Computed values

[DFT (r2SCAN)] HfO8Ti3 [P-1], O 1s core level, reference: IrO2, in space group 136: core-level-to-VBM binding energy difference = 527.85 eV, core-level shift = -2.15 eV, core-level shift in the initial-state approximation = -3.25 eV, screening contribution to the core-level shift = 1.10 eV
[r2SCAN+rVV10] AsSe2 [C2/m]: bulk modulus B = 30 GPa
[DFT (r2SCAN)] Li4Se4Ti [I-42m]: m_e* (∥ ab) = 1.1 m₀, electron effective mass along c = 4.0 m₀
[r2SCAN+D3(BJ)] C5H10N2O7P2 [P-1], pressurized to 4 GPa (remark: doubtful): CBM effective mass = 4.26 m₀
[PBEsol+DMFT] W2Mo2S5Te3 [P3m1]: largest long-lived d-shell local moment in the paramagnetic state = 0.062 μB, max. instantaneous d moment = 1.759 μB
[r2SCAN+U] O8SnV3 [Cm] (remark: without LO-TO splitting): highest phonon wavenumber at q = 0 (without LO–TO splitting) = 907 1/cm
[DFT (r2SCAN)] pyrochlore scandium disilicate, (111) in-plane biaxial strain of -3%: mean atomic volume = 8.8 A^3/atom; vs observed: unstrained Sc2Si2O7 (C2/m): volume 11.47 Å³/atom (diffraction)
[DFT (r2SCAN)] Ba2Cl6Mg [P-62m]: mean clamped-ion dielectric constant = 3.259, zero-frequency electronic refractive index (directional average) = 1.805; vs observed: Ba2Cl6Mg (phase not stated): refractive index 1.726 (at 589 nm, greatest principal value)
[r2SCAN+rVV10 with HSE06 band edges] PbSe (lead selenide) [Cmcm], Se vacancy (remark: further charges may be stable): 300 K emission peak width (FWHM) for capture of a VBM hole by the 0 charge state = 0.29 eV
[r2SCAN+rVV10] Ag2Se2Te [C2/m]: elastic tensor component C11 = 65.5 GPa, elastic tensor component C12 = 43.9 GPa, elastic tensor component C13 = 46.9 GPa, elastic tensor component C22 = 109 GPa, elastic tensor component C23 = 62.3 GPa, elastic tensor component C33 = 101 GPa
[DFT (r2SCAN)] Gd2Pd6Si [R-3m]: electronic DOS at the Fermi energy = 0.32 per eV per atom
[r2SCAN+rVV10] Al4As2Se3 [Cc]: formation energy = -0.82 eV per atom